r2SCAN predicts that Fe6 Mo1 Ta2 [P63/mmc] has a largest atomic magnetic moment of 2.59 Bohr magnetons, a saturation magnetic polarisation Js of 1.37 T, a magnitude of the spin polarisation P at the Fermi energy of 21 % and an energy gain of the FM state over the most stable alternative spin configuration of 19 meV per magnetic atom.
HSE06 with spin-orbit coupling predicts that monoclinic NaSbS2 [C2/c] (on the r2SCAN structure) has a calculated band gap of 1.50 eV. In experiments on NaSbS2 (C2/c), the optical gap is 1.73 eV (at room temperature, by diffuse reflectance, on a powder).